{"compound": "Rh3 Te4", "space_group": "C2/m, monoclinic", "system": "element: Te", "method": "r²SCAN+rVV10, harmonic, at constant volume", "Cv (r2SCAN, harmonic, T = 298 K) [J/(mol K)]": 165.9}
{"compound": "AlB2-type NbB2", "method": "DFT-PBEsol", "minimum optical phonon frequency ω_min at the Γ point (imaginary modes negative) [1/cm]": 433.4, "average linear thermal expansion coefficient at 300 K [×10⁻⁶ K⁻¹]": 5.589, "linear thermal expansivity normal to the c-axis at 300 K [×10⁻⁶ K⁻¹]": 3.205, "linear thermal expansion coefficient parallel to the c axis at 300 K [×10⁻⁶ K⁻¹]": 10.36, "thermodynamic Grüneisen parameter γth at 300 K": 1.697, "constant-pressure heat capacity at 300 K [J/(mol K)]": 49.53, "expt.": "linear thermal expansion coefficient = 8 10⁻⁶/K (300 to 1300 K), linear thermal expansion coefficient = 5.51 10⁻⁶/K (polycrystal, in the basal plane, 298 to 1023 K, high-temperature X-ray diffraction), linear thermal expansion coefficient = 8.5 10⁻⁶/K (powder, along c, 300 K, high-temperature X-ray diffraction), heat capacity = 48 J/(mol K) (hexagonal)"}
{"compound": "Si4Ge3C", "space_group": "P-43m", "method": "DFT-PBEsol", "average linear thermal expansion coefficient at 300 K [×10⁻⁶ K⁻¹]": 3.692, "thermodynamic Grüneisen parameter γth at 300 K": 0.582, "constant-pressure heat capacity at 300 K [J/(mol K)]": 163.76, "standard entropy at 298.15 K [J/(mol K)]": 179.12}
{"compound": "Nb3AsTe3", "space_group": "P63/m", "system": "element: Te", "method": "a learned potential, harmonic, at constant volume, on a structure that the potential relaxed and DFT didn't", "harmonic vibrational heat capacity at T = 298 K using a machine-learning force field (MLFF) [J/(mol K)]": 164.5}